At the DFT (PBEsol) level, FeCo3Al2 (P-3m1) shows a phonon-limited resistivity at 300 K along the best direction of 12.09 μΩ cm, a mean spin polarisation of a current that phonons alone scatter of 100 %, a size of the mean spin polarisation of a current that phonons alone scatter of 100 % and a largest spin polarisation along any direction of a current that phonons alone scatter of 100 %.
At the DFT (r2SCAN) level, As1 S4 Sc4 (I4/m) shows a phonon-limited resistivity at 300 K along the best direction of 33.97 μΩ cm.
At the DFT (PBEsol) level, Al3 Fe3 Tc2 (Immm) shows a phonon-limited resistivity at 300 K along the best direction of 52.01 μΩ cm.
At the DFT (PBEsol) level, rock-salt ZrN (Fm-3m) shows a phonon-limited resistivity at 300 K along the best direction of 11.10 μΩ cm, a ratio of the highest to the lowest resistivity by direction of 1.00, a phonon-limited resistivity at 77 K by Ziman's formula of 0.92 μΩ cm, a rise of the phonon-limited resistivity with temperature at 300 K of 0.436 % per K, a Drude lifetime of the electrons at 300 K of 5.5 fs and a plasma energy in PBEsol of 8.92 eV. As measured, ZrN (Fm-3m) has a plasma energy of 8.08 eV (film, Drude-Lorentz fit to a published dielectric function).